Al2Au (Fm-3m, Z = 4, XRD) | measured | unit cell volume 215.9 Å³, or 17.99 Å³ per atom
Na5DyW4O16 (I41/a, 104 atoms per cell, 300 K, diffraction) | measured | unit cell volume 1491 Å³, or 14.33 Å³ per atom
Ba2YRuO6 (Fm-3m, 40 atoms per cell, 295 K, synchrotron X-ray powder diffraction) | measured | unit cell volume 578.7 Å³, or 14.47 Å³ per atom
CsHoS2 (R-3m, hexagonal axes, 12 atoms per cell) | measured | unit cell volume 341.6 Å³, or 28.47 Å³ per atom
CdH10C2N2Cl4 (P21/c, Z = 2, 298 K, diffraction) | measured | unit cell volume 461.1 Å³, or 12.13 Å³ per atom
Ca2Co12P7 (P-6, Z = 1, X-ray diffraction) | measured | unit cell volume 255.6 Å³, or 12.17 Å³ per atom
CeB4 (tetragonal, P4/mbm, Z = 4) | measured | unit cell volume 212.4 Å³, or 10.62 Å³ per atom
KN3 (tetragonal, I4/mcm, Z = 4, single crystal, X-ray diffraction) | measured | unit cell volume 265.9 Å³, or 16.62 Å³ per atom
V2Se2O9 (P21/c, Z = 4, 293 K, diffraction) | measured | unit cell volume 687.8 Å³, or 13.23 Å³ per atom
LiNbO3 (R3c, hexagonal axes, 30 atoms per cell, powder XRD) | measured | unit cell volume 317.9 Å³, or 10.60 Å³ per atom
RbHoS2 (R-3m, hexagonal axes, Z = 3, 293 K, diffraction) | measured | unit cell volume 322.4 Å³, or 26.87 Å³ per atom
Tc (hcp, P63/mmc, 2 atoms per cell, 293 K) | measured | unit cell volume 28.54 Å³, or 14.27 Å³ per atom
Li2AlB5H38N6 (P-3c1, Z = 2, 298 K, diffraction) | measured | unit cell volume 840.9 Å³, or 8.09 Å³ per atom
FeO (cubic, Fm-3m, Z = 4) | measured | unit cell volume 78.95 Å³, or 9.87 Å³ per atom
Zn (hcp, P63/mmc, 2 atoms per cell, 298 K) | measured | unit cell volume 30.27 Å³, or 15.14 Å³ per atom
SnHg6As4Br6 (P213, 68 atoms per cell, diffraction) | measured | unit cell volume 1899 Å³, or 27.92 Å³ per atom
Ca5(PO4)3F (fluorapatite, P63/m, Z = 2, X-ray diffraction) | measured | unit cell volume 523.1 Å³, or 12.45 Å³ per atom
Cu2NiSn (Cu2AlMn type (L21), Fm-3m, 16 atoms per cell) | measured | unit cell volume 207.5 Å³, or 12.97 Å³ per atom
Ba3Sr2Ta4O15 (alloy, P-3m1, Z = 1, powder XRD) | measured | unit cell volume 333.8 Å³, or 13.91 Å³ per atom
BeCo2Ge (MnCu2Al type (L2_1), Fm-3m, Z = 4) | measured | unit cell volume 162.8 Å³, or 10.17 Å³ per atom
AgI (β (wurtzite), P63mc, 4 atoms per cell, 296 K, neutron diffraction) | measured | unit cell volume 137.7 Å³, or 34.44 Å³ per atom
H5C3SN2ClO (Pbca, Z = 8, 296 K, diffraction) | measured | unit cell volume 1213 Å³, or 11.67 Å³ per atom
RbF (Fm-3m, Z = 4, diffraction) | measured | unit cell volume 179.4 Å³, or 22.43 Å³ per atom
Sr(RhGe)2 (I4/mmm, 10 atoms per cell, powder XRD) | measured | unit cell volume 188.5 Å³, or 18.85 Å³ per atom